{"compound": "ordered Hg₀.₅Zn₀.₅S", "space_group": "I4̄2d", "system": "at 4.5 GPa", "method": "r2SCAN", "volume [Å³/atom]": 21.2}
{"compound": "V₃CP", "space_group": "Cmcm", "method": "r2SCAN", "volume [Å³/atom]": 11.2}
{"compound": "ordered Mn₂In₀.₅Al₀.₅C", "space_group": "P6̄m2", "method": "r2SCAN", "volume [Å³/atom]": 12.1}
{"compound": "Ni₂W", "space_group": "Immm", "method": "LDA", "volume [Å³/atom]": 11.7}
{"compound": "PbSnGe₄Si₁₀", "space_group": "Amm2", "system": "-0.75% biaxial strain in the (010) plane", "method": "PBEsol", "volume [Å³/atom]": 22.2}
{"compound": "RuBa₃LiO₆", "space_group": "R3̄c", "method": "r2SCAN", "volume [Å³/atom]": 15.5}
{"compound": "Mo₃Ru", "space_group": "P2₁/m", "method": "PBEsol", "volume [Å³/atom]": 15.0}
{"compound": "marcasite-type ruthenium diphosphide", "space_group": "Pnnm", "method": "SCAN", "volume [Å³/atom]": 14.4, "experiment": "volume = 14.42 Å³/atom (diffraction)"}